crystal	space group	case	theory	result	experiment
SrLa2YCo	P4/mmm, #123	-	DFT-r2SCAN	unscreened plasma energy of free electrons 2.81 eV; least unscreened plasma energy over polarisations 2.70 eV; lowest plasmon 9.97 eV; sunlight absorbed by an opaque piece 41 %; daylight through a 10 nm film 23 %; width of hyperbolic range 0.00 eV	-
Sr2PdBr	P21/m	-	DFT-HSE06	calculated band gap 0.00 eV	-
Bi3InS6 (110) surface	Cmc2_1, #36	terminated by S over Bi, from the bulk band edges	r2SCAN+rVV10	surface electron affinity 4.43 eV	-
BaOsTeO6	P312, #149	-	DFT-r2SCAN	mean electron effective mass 1.30 electron masses	-
Cu2FeAlO4	P-3m1, #164	T = 600 K	r2SCAN+U	lattice thermal conductivity (a) 10 W/(m K); lattice thermal conductivity (b) 10 W/(m K); lattice thermal conductivity (c) 16 W/(m K)	-
orthorhombic calcium titanium trioxide	Pnma, #62	O 1s	DFT-HSE06	binding energy from the valence band top 526.04 eV	-
MgTe2 (magnesium ditelluride)	R-3m, #166	-	WC	volume 32.3 Å³ per atom	MgTe2 (Pa-3): volume 28.89 Å³/atom (diffraction)
CeB6	Pm-3m	-	PBE+D3	formation energy -0.52 eV per atom	formation enthalpy -81 kcal/mol, or -0.502 eV/atom (298 K)